DFT results

NpCl₃ (Cmcm) / r²SCAN+rVV10 / formation energy from the elements: -2.50 eV atom⁻¹ [experiment: NpCl3 (P63/m): formation enthalpy = -896.8 kJ/mol (single crystal, 298 K)]
Sr₆ScAl(BO₃)₆ (R-3), Li substitutional on Sr / r²SCAN with HSE06 band edges (remark: further charges may be stable) / number of unpaired electrons in the 0 charge state: 1 / number of unpaired electrons in the -1 charge state: 0.00
Ti₅MoCo₄ (P4/mmm), biaxially strained by +1.5% in the (110) plane, cell otherwise fixed / MACE-MPA-0 (machine-learned potential) / energy difference ΔE with respect to the unstrained lattice: 6.427 meV per atom / mean in-plane normal stress in the tension-positive convention: 4.818 GPa
Sr₂P₂Se₆ (P2₁/c) / HSE / calculated band gap: 3.23 eV
2H-WSe₂ / rVV10 / calculated widest band gap in the vicinity of the Fermi level: 0.924 eV / calculated energy gap between occupied and unoccupied states: 0.924 eV [experiment: band gap = 1.2 eV (2H)]
Tl3La2US6 (C2/m) / r²SCAN+rVV10 / shortest U–S bond length: 2.81 angstrom / shortest La–S bond length: 2.89 angstrom / shortest Tl–S bond length: 3.23 angstrom
Sc₄ZnAl₃ (R-3m) / r²SCAN / shortest Sc–Zn bond length: 2.87 angstrom / shortest Sc–Al bond length: 2.89 angstrom
YCoH4 (Cmcm) / r²SCAN / calculated minimum vertical gap between the valence and conduction bands: 0.27 eV
YSc₄As₅ (Immm) / HSE / calculated band gap: 0.00 eV
tetradymite (Bi₂Te₂S), ε_[11-20] = -2%, uniaxial / HSE / calculated band gap: 0.81 eV [experiment: unstrained Bi2Te2S (R-3m): band gap = 0.22 eV (polycrystal, from the Seebeck coefficient against temperature)]
SrRhBN (P4/nmm) / r²SCAN / interband ε_2 at 0.5 eV: 6.8 / interband ε_2 at 0.75 eV: 12 / interband ε_2 at 1 eV: 12 / interband ε_2 at 1.25 eV: 7.2 / interband ε_2 at 1.5 eV: 7.6 / interband ε_2 at 2 eV: 8.2
TlOBr (Pmmn) / r²SCAN+rVV10 / hole DOS mass m_dh: 4.9 m_0 / N_V (300 K): 2.7e+20 cm⁻³ / energy separation between the two highest valence bands: 0.00 eV
Ca₂CePuN₄ (P2/m) / r²SCAN / electron effective mass for density of states calculations: 5.1 m_0 / conduction-band effective DOS at 300 K: 2.9e+20 cm⁻³ / energy offset of the next same-spin conduction band: 0.00 eV / separation between the spin-up and spin-down conduction band minima: 0.26 eV / valence-band hole effective mass: 1.0 m_0 / hole DOS mass m_dh: 0.70 m_0
NaScVCl6 (P-31c) / r²SCAN + spin-orbit coupling / m_orb(V) for M ∥ c: -0.024 μB / orbital moment μ_L of V with magnetisation parallel to [1 −1 0]: -0.024 μB
MgScInBr6 (P312) / r²SCAN+rVV10 / m_e*: 4.40 m_0
ZnFeP2O7 (P1) / HISS / calculated band gap: 5.49 eV
RbAs₂S₄ (P-1) / r²SCAN+rVV10 / bulk modulus K: 17 GPa
Ca₂Ag(PO₄)₂ (P-1) / HSE / calculated minimum vertical gap between the valence and conduction bands: 2.27 eV
stack of two PtO₂ monolayers / r²SCAN+rVV10 (remark: this method failed a lab check: normal stiffness) / interfacial normal stiffness: 135.5 GPa/nm
Hf₆ZnIn (P4/mmm) / r²SCAN / V_zz(Zn): -0.35 ×10²¹ V/m² / asymmetry parameter of the electric field gradient at Zn: 0.00 / magnitude of C_Q(Zn): 1.03 MHz / position of the highest-frequency peak in the zinc NQR spectrum: 0.310 MHz / V_zz(In): 0.84 ×10²¹ V/m² / asymmetry parameter of the electric field gradient at In: 0.00
AgPdCrO4 (Imma) / r²SCAN+U / average atomic basin volume of silver from Bader analysis: 18.6 Å^3 / average atomic basin volume of palladium from Bader analysis: 11.9 Å^3 / average atomic basin volume of chromium from Bader analysis: 8.0 Å^3 / average atomic basin volume of oxygen from Bader analysis: 11.2 Å^3
Rb₂ThPuSe₄ (P2/m) / r²SCAN+rVV10 / thorium 6d density of states at the Fermi energy per eV per thorium atom: 0.39 / thorium 5f density of states at the Fermi energy per eV per thorium atom: 0.088 / plutonium 6d density of states at the Fermi energy per eV per plutonium atom: 0.30 / plutonium 5f density of states at the Fermi energy per eV per plutonium atom: 1.62 / selenium 4p density of states at the Fermi energy per eV per selenium atom: 0.026
YNi3Al2 (Cmmm), on the lattice of YNi3Ga2 / GGA-PBEsol / electron-phonon coupling strength λ: 0.389 / electron mean free path (EMFP) at 300 K: 6.270 nm
HfSiC₂ (Pmc2₁), (001)-plane biaxial strain: -3.6% / PET-OMAD-S (machine-learned potential) / energy difference ΔE with respect to the unstrained lattice: 37.55 meV per atom / mean in-plane normal stress in the tension-positive convention: -12.09 GPa
Ba₄Zn₃CdSn₄ (Imm2) / r²SCAN+SOC / N(E) within ~0.4 eV of E_F: 0.285 states/eV per atom
Cu₃CrS₄ (I-42m) / r²SCAN / real part of the dielectric constant at a wavelength of 633 nm: 5.1 / imaginary part of the relative permittivity at 633 nm: 7.3
Cr₂Ni₆Ir (Fmmm) / r²SCAN / calculated band gap: 0.00 eV
BeCdSn₂As₄ (I-4) / r²SCAN+rVV10 / one-dimensional rms displacement of Be atoms at 0 K: 0.071 angstrom / one-dimensional rms displacement of Cd atoms at 0 K: 0.044 angstrom / one-dimensional rms displacement of Sn atoms at 0 K: 0.039 angstrom / one-dimensional rms displacement of As atoms at 0 K: 0.042 angstrom
rhombohedral MoS₂(0001)/orthorhombic SiSe₂(100) stack / r²SCAN+rVV10 with HSE06 band edges / valence band step from SiSe₂ to MoS₂: 0.624 eV / conduction band step from SiSe₂ to MoS₂: -0.622 eV
K₃WS₄ (I-43m) / r²SCAN+SOC / calculated band gap: 0.00 eV
KIn₃Al₄Se₈ (P1) / r²SCAN+rVV10 / average volume per atom: 26.6 A^3/atom
AgInSeTe (Cc) / TASK / m_e*: 0.11 m_0